Calculated properties

* Rb2Li2CaBr6 in C2/m: r²SCAN + SOC SOC-corrected r2SCAN band gap 4.90 eV
* RhNbO4 in P2/c: DFT (r2SCAN) 1D u_rms(Rh) at 0 K 0.029 angstrom, 1D u_rms(Nb) at 0 K 0.033 angstrom, 1D u_rms(O) at 0 K 0.052 angstrom
* Sc4Rh3Ag in P4/mmm: DFT (r2SCAN) orbital-resolved DOS at EF for Sc 3d (eV⁻¹ per Sc atom) 0.40, orbital-resolved DOS at EF for Rh 4d (eV⁻¹ per Rh atom) 0.22, orbital-resolved DOS at EF for Ag 4d (eV⁻¹ per Ag atom) 0.057
* cubic NaBr(100)/cubic GaSb(110): r²SCAN+rVV10 separation work 0.228 J/m2, minimum atom–atom distance between film and substrate 2.93 angstrom, interface dipole barrier -0.897 eV
* Ruddlesden–Popper Sr3Ti2O7, based on the r2SCAN crystal structure: HSE06 with spin-orbit coupling computed direct gap Eg^dir 3.71 eV
* CoPt3Pd4 in C2/m: PBEsol+DMFT largest long-lived d-shell local moment in the paramagnetic state 1.885 μ_B, maximum short-time (τ = 0) d-shell moment 2.013 μ_B
* HfMo2O8 in P213: hybrid DFT (HSE06) computed bandgap 5.0 eV
* RhIr in P-3m1: vdW-DF3-opt1 V/N 14 A^3/atom
* TaV3N4 in Cmm2: PBEsol+DMFT largest long-lived d-shell local moment in the paramagnetic state 0.081 μ_B, maximum short-time (τ = 0) d-shell moment 1.671 μ_B, m*/m_band 1.221
* Au2CrO2 in P-3m1, -1% biaxial strain parallel to (0001): HISS V/N 13 A^3/atom
* ZrRhSi in Pnma: DFT (r2SCAN) stiffness coefficient c11 313 GPa, stiffness coefficient c12 131 GPa, stiffness coefficient c13 119 GPa, stiffness coefficient c22 288 GPa, stiffness coefficient c23 152 GPa, stiffness coefficient c33 321 GPa
* cubic Mg2Si, -1% biaxial strain parallel to (111): SevenNet-0 (machine-learned potential) V/N 21 A^3/atom [lab value: unstrained Mg2Si (Fm-3m): volume = 21.34 Å³/atom (diffraction)]
* Cs11K3 in Immm: DFT (r2SCAN) atomization energy per atom 0.69 eV/atom, ρ 1.65 g/cm³
* PbHg4F10 in I4/m: DFT (r2SCAN) average QTAIM charge of Pb 1.66 e, average QTAIM charge of Hg 1.37 e, average QTAIM charge of F -0.71 e
* hexagonal WC: DFT (r2SCAN) shear modulus G 297 GPa, modulus of elasticity 715 GPa, Poisson's ratio 0.21, ρ 15.6 g/cm³, modulus of hydrostatic compression 403 GPa, AU 0.15 [lab value: shear modulus = 274 GPa (δ-WC, hexagonal), Young's modulus = 710 GPa, Poisson's ratio = 0.22 (hexagonal), density = 15.77 g/cm³ (X-ray), bulk modulus = 411.8 GPa (powder, synchrotron XRD in a diamond anvil cell to 50 GPa)]
* TiNi2P2 in P-3m1: DFT (r2SCAN) total magnetic moment per atom 0.0 Bohr magnetons per atom
* C13H10BrN3O in P-1: r²SCAN+rVV10 DOS effective mass md* of the conduction band 9.0 m₀, effective density of states at the conduction band edge at 300 K 6.8e+20 cm⁻³, energy difference between the first and second conduction bands 0.12 eV, effective mass of a hole (m*h) 8.3 m₀, hole density-of-states effective mass 8.7 m₀, NV (300 K) 6.5e+20 cm⁻³
* Cu3SiS4 in I-42m: DFT (r2SCAN) average QTAIM charge of Cu 0.60 e, average QTAIM charge of Si 2.60 e, average QTAIM charge of S -1.10 e
* C12H13CuNO3 in P-1: r²SCAN+rVV10 average QTAIM charge of N -1.33 e, average QTAIM charge of H 0.06 e, average QTAIM charge of Cu 1.21 e, average QTAIM charge of C 0.25 e, average QTAIM charge of O -1.20 e
* Zr2Cr3Mn in C2/m, (20-1) facet, top layer a half layer of Cr, then Zr: DFT (r2SCAN) direction-averaged surface stress (tensile positive) 0.1 N/m
* YScSe3 in Pnma: DFT (PBEsol) shear modulus G 32 GPa, modulus of elasticity 83 GPa
* MgZn6S7 in R3m, neutral vacant Zn site (site 4 of 6), supercell of 42 atoms: DFT (r2SCAN) mean radial displacement of the defect's first coordination shell (positive outward) 0.012 angstrom, largest displacement magnitude among host-lattice atoms 0.062 angstrom
* Cr2Si2O7 in C2/m, neutral vacant O site (site 3 of 3), supercell of 33 atoms: DFT (r2SCAN) (remark: not the ground state) total magnetic moment per cell 18 μ_B, largest single-site spin moment (m_max) 2.777 μ_B
* nowackiite (Cu6Zn3As4S12), H at an interstitial site: r²SCAN with HSE06 band edges (1+/1−) charge transition level above the VBM 0.64 eV, (1+/1−) charge transition level below the CBM 1.00 eV